| Compound | Space group | Case | measured | Method | Remark | Result |
|---|---|---|---|---|---|---|
| KYMgCl<sub>6</sub> (potassium yttrium magnesium chloride) | P-31c, #163 | - | - | r²SCAN+rVV10 | - | computed bandgap energy 5.74 eV |
| Ba<sub>6</sub>SeS<sub>3</sub>Br<sub>2</sub> | C2/m, #12 | - | - | r²SCAN+rVV10 | - | hyperbolic bandwidth 0.00 eV; average interband ε₂ between 800 and 2500 nm 0.54 |
| Ca<sub>2</sub>Co<sub>2</sub>Rh<sub>2</sub>IrB<sub>4</sub> | Fmmm, #69 | - | - | r²SCAN | - | mean Bader charge on calcium atoms 1.41 e; mean Bader charge on cobalt atoms 0.00 e; mean Bader charge on rhodium atoms -0.60 e; mean Bader charge on iridium atoms -1.03 e; mean Bader charge on boron atoms -0.15 e |
| intermetallic K<sub>8</sub>Na<sub>3</sub>Tl<sub>13</sub> | R-3m, #166 | - | - | PET-OMat-S (machine-learned potential) | - | bulk modulus K 16 GPa |
| SrAuSb (strontium gold antimonide) | P-6m2, #187 | - | - | r²SCAN | without LO-TO splitting | highest Γ-point phonon frequency 149 cm⁻¹ |
| Im-3m Fe(111) on Fm-3m BaTe(100) | - | - | - | r²SCAN+rVV10 | - | smallest cross-interface atomic separation 2.74 angstrom; interface dipole Δ 1.17 eV |
| GdGa3O6 | R3 | - | - | r²SCAN | - | computed bandgap energy 3.47 eV |
| SnPt<sub>3</sub>S<sub>8</sub> (tin platinum sulfide) | C2/m, #12 | -1.2% biaxial strain in the (100) plane | - | HSE06 | - | computed bandgap energy 1.64 eV |
| Zn<sub>5</sub>S<sub>2</sub>Se<sub>2</sub>Te | I-4m2, #119 | - | - | r²SCAN+D3(BJ) | - | computed minimum direct band gap 1.730 eV |
| ZnSiSb2 | I-42d | gap: own, wavelength: 589, thickness: 500 | - | r²SCAN | - | computed energy of the absorption threshold above the fundamental gap 0.32 eV; computed Kane energy at the minimum direct band gap 5.45 eV; real refractive index (589 nm) 4.95; Δn at 589 nm 0.266 |
| PdCuSb<sub>2</sub> (palladium copper antimonide) | P-3m1, #164 | - | - | r²SCAN | - | ε<sub>2</sub> at 0.5 eV excluding the intraband (Drude) term 56; ε<sub>2</sub> at 0.75 eV excluding the intraband (Drude) term 62; ε<sub>2</sub> at 1 eV excluding the intraband (Drude) term 68; ε<sub>2</sub> at 1.25 eV excluding the intraband (Drude) term 42; ε<sub>2</sub> at 1.5 eV excluding the intraband (Drude) term 27; ε<sub>2</sub> at 2 eV excluding the intraband (Drude) term 18 |
| HgCd2Se2S | Cmc21 | N on S's site, in the growth that favours it most | - | r²SCAN+rVV10 with HSE06 band edges | - | formation energy with the Fermi level at midgap 3.78 eV |
| ZrAgSi (zirconium silver silicide) | P-6m2, #187 | - | - | r²SCAN | - | 4d-projected electron count per Zr site in the occupied bands 3.3; occupied Zr 4d band centre relative to E<sub>F</sub> -2.43 eV; 4d-projected electron count per Ag site in the occupied bands 9.7; occupied Ag 4d band centre relative to E<sub>F</sub> -6.19 eV; 3p-projected electron count per Si site in the occupied bands 3.1; occupied Si 3p band centre relative to E<sub>F</sub> -3.68 eV |
| K<sub>3</sub>CoO<sub>3</sub> (potassium cobalt oxide) | P6<sub>3</sub>/m, #176 | - | - | r²SCAN+U | - | T<sub>Curie</sub> 10 K; mean-field ordering temperature 15 K; paramagnetic Curie temperature θ<sub>p</sub> 15 K; magnon bandwidth 4.4 meV; spin wave stiffness parameter D<sub>sw</sub> 8.0 meV Å²; micromagnetic exchange constant 0.09 pJ/m |
| NS<sub>2</sub>O | P-1, #2 | - | - | r²SCAN+D3(BJ) | - | b lattice parameter 7.754 angstrom; unit-cell edge length c 10.27 angstrom; mass density 2.123 g cm⁻³; average nearest-neighbor distance 1.535 angstrom |
| EuYbH<sub>2</sub>I<sub>2</sub> | P4mm, #99 | - | - | HSE06 | - | computed minimum direct band gap 2.29 eV |
| ZnIn2Te4 | I-4 | - | highest zone-centre phonon 171 cm⁻¹ (far-infrared reflectivity) | r²SCAN+rVV10 | without LO-TO splitting | highest Γ-point phonon frequency 182 cm⁻¹ |
| Cu4Ge3SiO12 | Pmm2 | - | - | r²SCAN+rVV10 and HSE06 | - | C<sub>11</sub> 351 GPa; C<sub>12</sub> 30.3 GPa; C<sub>13</sub> 38.4 GPa; C<sub>22</sub> 48.3 GPa; C<sub>23</sub> 43.5 GPa; C<sub>33</sub> 72.1 GPa |
| tetragonal HfO<sub>2</sub> | - | Nb<sub>Hf</sub> center | - | r²SCAN with HSE06 band edges | - | no-phonon line energy for hole trapping by the defect in charge state 0 3.94 eV; reorganization energy for hole capture by the q = 0 defect 1.08 eV; avg. phonon energy (h⁺ capture at q = 0) 68 meV; Huang–Rhys factor (lower bound) for hole capture in the 0 charge state 15.9; emission maximum assuming radiative hole capture by a center of charge 0 2.86 eV |
| LaOBr/MoTe<sub>2</sub> van der Waals heterostructure | - | - | - | HSE06 with r²SCAN's spin-orbit shift | - | computed band gap E<sub>g</sub> of MoTe<sub>2</sub> 1.37 eV; computed band gap E<sub>g</sub> of LaOBr 5.54 eV |
| In4N3P | I-42m | - | - | MACE-MPA-0 (machine-learned potential) | - | V/N 18.0 Å^3/atom |
| UCl3·7H2O | P-1 | - | - | r²SCAN+rVV10 | - | E_above_hull 0.0 meV atom⁻¹; cohesive energy per atom 3.80 eV atom⁻¹; mass density 2.98 g cm⁻³; spin-orbit-corrected formation energy per atom -1.289 eV atom⁻¹ |
| TeSe | P1, #1 | - | - | r²SCAN+rVV10 shifted to the HSE06 gap | - | computed E<sub>onset</sub> − E<sub>g</sub> 0.10 eV; absorption threshold for vertical transitions at α = 10 μm⁻¹ 1.60 eV; 589 nm absorption coefficient due to k-conserving transitions 32 per μm; ideal solar cell efficiency for a 0.5 μm thick absorber with direct absorption only 28.7 % |
| intermetallic Mg<sub>14</sub>NiGa | Amm2, #38 | - | - | r²SCAN | - | average Bader volume per Mg atom 13.4 Å³; average Bader volume per Ni atom 47.8 Å³; average Bader volume per Ga atom 43.6 Å³ |